DFT (r2SCAN) run on NiPdGe2 (nickel palladium germanide) (space group P21/m) finished: enthalpy of formation = -0.33 eV/atom
hybrid DFT (HSE06) run on CePaC2 (space group R-3m) (remark: the magnetic order is undecided) finished: total magnetic moment per atom = 0.25 Bohr magnetons per atom
optB88-vdW run on ruthenium monoboride (space group P-6m2), +3.6% biaxial strain in the (11-20) plane finished: lowest zone-centre optic mode frequency (negative when imaginary) = 436.5 cm⁻¹
DFT (r2SCAN) run on Ti-Ru-Ir compound Ti4RuIr3 (space group Fmmm) finished: volume = 14.8 Å3/atom
DFT (r2SCAN) run on Hf2Cr3Fe (space group C2/m) finished: N(EF) including spin-orbit coupling = 0.58 per eV per atom, E_coh (SOC) = 4.48 eV/atom
HSE06+D3(BJ) run on C2 N2 Se3 (space group Pnma) finished: volume = 20.7 Å3/atom [measured: volume = 21.32 Å³/atom (125 K, diffraction)]
DFT (r2SCAN) run on Nb-W-Al compound Nb12WAl3 (space group Pmmm) finished: spectral width of the indefinite-permittivity range = 0.00 eV, mean imaginary dielectric constant ε₂ due to interband transitions at wavelengths of 800 to 2500 nm = 66
DFT (r2SCAN) run on Ce1 I3 O9 (space group P21/c) finished: average QTAIM charge of Ce = 2.29 e, average QTAIM charge of I = 2.72 e, average QTAIM charge of O = -1.16 e
r2SCAN shifted to the HSE06 gap run on β-yttrium sulfofluoride finished: long-wavelength limit of the optical refractive index n∞ = 2.08, ε_inf = 4.34, optical constant n at 589 nm = 2.16, birefringence in the long-wavelength limit = 0.074, birefringence at a wavelength of 589 nm = 0.082, Abbe number Vd = 19
r2SCAN + spin-orbit coupling run on Ti-Fe-Pt-Al compound TiFePtAl (space group F-43m) finished: orbital magnetic moment of platinum with spins along c = 0.023 μ_B, Pt orbital moment for magnetization along the a axis = 0.007 μ_B
DFT (r2SCAN) run on Ba2NiCuP2 (space group P-6m2) finished: shear modulus G = 38.1 GPa, E = 96.6 GPa, Poisson coefficient = 0.27, theoretical density = 5.60 g/cm^3, hydrostatic bulk modulus = 68.9 GPa, AU = 0.02
r2SCAN+U run on Pb2WO5 (lead tungsten oxide) (space group C2/m), (11-1) facet finished: surface energy σ = 0.28 J m⁻²